tetragonal AgCd$_2$InS$_4$ in I-42m, #121 was studied in HSE06, where its volume equals 25.2 Å³/atom.
cubic LaYPtPd in F-43m, #216 was studied in OFR2, where its volume equals 22.3 Å³/atom.
tetragonal Hf$_7$Mo in P4/mmm, #123 was studied in HSE06, where its volume equals 21.9 Å³/atom.
Within r2SCAN+rVV10, C6H11N7O4 in P-1 is found to have a volume of 8.3 Å³/atom. Measurements on it find a volume of 8.83 Å³/atom (293 K, diffraction).
Within r2SCAN, orthorhombic Zr$_4$Co$_3$Ru in Pmmm, #47 is found to have a volume of 16.8 Å³/atom.
Within r2SCAN, cubic GeS in Fm-3m, #225 is found to have a volume of 19.6 Å³/atom. Experimentally, GeS (Pnma) has a volume of 20.48 Å³/atom (diffraction).
strontiohurlbutite (SrBe$_2$(PO$_4$)$_2$) was studied in r2SCAN, where its volume equals 11.6 Å³/atom.
rhombohedral K$_2$TlSc$_3$F$_{12}$ in R-3m, #166 was studied in r2SCAN, where its volume equals 17.9 Å³/atom.
Within r2SCAN+rVV10, rhombohedral MoO$_3$ in R3m, #160 is found to have a volume of 14.1 Å³/atom. As measured, MoO3 (Pnma) has a volume of 12.69 Å³/atom (diffraction).
Within r2SCAN, trigonal Ti$_3$CrIn$_2$C$_2$ in P3m1, #156 is found to have a volume of 14.6 Å³/atom.
orthorhombic Ca$_3$In$_2$Al in Cmmm, #65 was studied in BEEF-vdW, where its volume equals 28.4 Å³/atom.
Within PET-OMat-S (machine-learned potential), rhombohedral Be$_3$Zn$_2$Se$_2$Te$_3$ in R3m, #160 is found to have a volume of 23.2 Å³/atom.
Within r2SCAN, tetragonal Lu$_2$Hf$_5$N$_8$ in I4/mmm, #139 is found to have a volume of 12.6 Å³/atom.
Within r2SCAN+rVV10, monoclinic AgCuSiTe$_3$ in Cc, #9 is found to have a volume of 27.6 Å³/atom.
Within PBEsol, tetragonal Ag$_2$CdI$_4$ in I-42m, #121 ((100) in-plane biaxial strain of -2.4%) is found to have a volume of 35.5 Å³/atom.
Within PET-OMAD-S (machine-learned potential), rhombohedral Au$_2$Pb$_5$ in R-3m, #166 is found to have a volume of 28.6 Å³/atom.